Calculated properties

| formula | space group | theory | phonon-limited resistivity at 300 K [μΩ cm] | experimental value |
|---|---|---|---|---|
| AuAg2Zn | I-4m2, #119 | DFT-r2SCAN | 6.0 | - |
| DyCoC2 | Amm2, #38 | DFT-r2SCAN | 55.0 | - |
| Nb3Sb | Pm-3n | DFT-r2SCAN | 69.0 | resistivity = 70 μΩ cm (single crystal, 295 K, spot-welded leads) |
| Er4Rh7Ge6 | Im-3m, #229 | DFT-r2SCAN | 48.3 | - |
| ordered TiZrGe0.5Si0.5 | P4mm, #99 | DFT-PBEsol | 40.3 | - |
| BaSrZnAg | F-43m, #216 | DFT-PBEsol | 31.9 | - |